DFT results

## cubic GaP
HSE06 results
theoretical least direct gap: 2.79 eV
measured: smallest direct gap = 2.78 eV (E0 end point of the alloy series)